HSE06 predicts that In2GaAlTe4 (space group I-42m) has a computed least direct gap of 0.20 eV and a computed band gap with spin-orbit coupling of 0.15 eV.

HSE06 gives TiGe2O6 (space group C2/c) a computed least direct gap of 5.19 eV and a computed band gap with spin-orbit coupling of 5.13 eV.

r2SCAN+U gives MnSc2SnO6 (space group R3) a computed least direct gap of 2.72 eV and a computed band gap with spin-orbit coupling of 2.72 eV.

HSE06 gives AsOBr (space group C2) a computed least direct gap of 3.62 eV and a computed band gap with spin-orbit coupling of 3.60 eV.

HSE06 gives CrPaTiO6 (space group P-31c) a computed least direct gap of 3.31 eV and a computed band gap with spin-orbit coupling of 3.15 eV.

HSE06 predicts that stannite-type copper zinc germanium selenide has a computed least direct gap of 0.88 eV, a computed band gap with spin-orbit coupling of 0.80 eV, a density of 5.46 g/cm³ and an energy above competing phases of 7 meV/atom. Experiment gives it a density of 5.54 g/cm³ (tetragonal stannite, calculated from X-ray cell). Experiment gives Cu2ZnGeSe4 (tetragonal) a band gap of 1.63 eV. Experiment gives Cu2ZnGeSe4 (I-4) a band gap of 1.38 eV (powder, diffuse reflectance).

r²SCAN predicts that Na2LiAsS4 (space group I-42m) has a computed least direct gap of 1.98 eV.

HSE06 gives alpha-BaZr(PO4)2 (space group C2/m) a computed least direct gap of 6.20 eV and a computed band gap with spin-orbit coupling of 6.17 eV.

r²SCAN predicts that BaGd2Si2S8 (space group Cc) has a computed least direct gap of 2.50 eV.

HSE06 gives TlGaPaCl6 (space group P-31c) a computed least direct gap of 3.39 eV.

PBE0 gives NdN (space group Fm-3m) (on the r2SCAN structure) (remark: 4f levels left out) a computed least direct gap of 1.32 eV.

HSE06 predicts that hexagonal bismuth phosphate (space group P3121) has a computed least direct gap of 5.90 eV, a computed band gap with spin-orbit coupling of 4.94 eV and a computed least direct gap with spin-orbit coupling of 4.99 eV. When BiPO4 (phase not stated) is measured, the band gap is 4.2 eV (approximate value).

HSE06 predicts that Rb2SbO(OH)5 (space group P-1) has a computed least direct gap of 4.99 eV, a computed band gap with spin-orbit coupling of 4.98 eV and a computed least direct gap with spin-orbit coupling of 4.99 eV.

HSE06 gives Ba2SrBiO6 (space group P-31c) a computed least direct gap of 0.43 eV.

r2SCANh gives Mg2Zn2Si3As6S (space group P1) a computed least direct gap of 2.63 eV, a computed band gap with spin-orbit coupling of 2.33 eV, a density of 3.98 g/cm³ and an energy above competing phases of 36 meV/atom.

HSE06 predicts that K2EuBe2F8 (space group R-3m) has a computed least direct gap of 3.79 eV.

r²SCAN gives KAlCr2O8 (space group P-3m1) a computed least direct gap of 2.58 eV.

HSE06 predicts that Rb2NaGaO3 (space group C2/m) has a computed least direct gap of 4.26 eV and a computed band gap with spin-orbit coupling of 4.26 eV.

r2SCAN+rVV10 predicts that IrAt3 (space group C2/m) has a computed least direct gap of 1.24 eV, a computed band gap with spin-orbit coupling of 0.39 eV and a computed least direct gap with spin-orbit coupling of 0.61 eV.

HSE06 predicts that Cu2P2O7 (copper pyrophosphate) (space group Fdd2) has a computed least direct gap of 4.11 eV.

HSE06 gives Cu3Fe2(SeO3)6 (space group P21/c) a computed least direct gap of 3.41 eV.

r2SCAN+rVV10 gives (CH3NH3)2NaRuCl6 (space group C2/m) a computed least direct gap of 0.63 eV.

HSE06 gives CsSbAs (space group Fmmm) a computed least direct gap of 1.73 eV and a computed band gap with spin-orbit coupling of 1.40 eV.

r2SCAN+U predicts that Ti3O(PO4)3 (space group P21/m) has a computed least direct gap of 1.08 eV.